DFT results

[r²SCAN] Sc1 Ta5 (P-62m): average volume per atom = 19.2 Å³/atom
[CHGNet 0.3.0 (machine-learned potential)] Sr2NiWO6 (I4/m): average volume per atom = 12.8 Å³/atom; vs measured: volume = 12.22 Å³/atom (diffraction)
[r2SCAN+rVV10] Ca1 K2 Te2 (I4_1/acd): average volume per atom = 41.8 Å³/atom
[GGA-PBEsol] AgCuGa2 (Pmm2): average volume per atom = 15.0 Å³/atom
[r2SCAN+rVV10] In1 Nb3 O9 (Pc): average volume per atom = 12.8 Å³/atom
[r2SCAN+rVV10] Cs3 S8 Tl1 W2 (P-3m1): average volume per atom = 33.0 Å³/atom
[r2SCAN+rVV10] Eu5 In2 Sb6 (Pbam): average volume per atom = 31.5 Å³/atom
[MACE-MPA-0 (machine-learned potential)] ZnHg2TeSe2 (Cmc21): average volume per atom = 30.2 Å³/atom
[r²SCAN] delafossite YCuO2 (R-3m): average volume per atom = 15.3 Å³/atom
[GGA-PBEsol] Al2 N1 P1 (P-4m2), -1.6% uniaxial strain along [100]: average volume per atom = 14.7 Å³/atom
[r²SCAN] Cs1 O6 Pa2 (Fd-3m): average volume per atom = 20.6 Å³/atom
[r2SCAN+SOC] Al1 Ba1 Ga1 Pd1 (R3m): average volume per atom = 25.4 Å³/atom
[GGA-PBEsol] ordered HfV2As0.5P0.5 (Amm2), 1 + 1 superlattice: average volume per atom = 15.0 Å³/atom
[r2SCAN+U] Co3 O6 Y1 (C2/m): average volume per atom = 10.8 Å³/atom
[GGA-PBEsol] Cd1 Co1 F5 (Immm), spins ferromagnetic: average volume per atom = 14.1 Å³/atom
[Stillinger-Weber (force field)] ordered Hg0.5Zn0.5Se (P-4m2), at 6 GPa: average volume per atom = 23.2 Å³/atom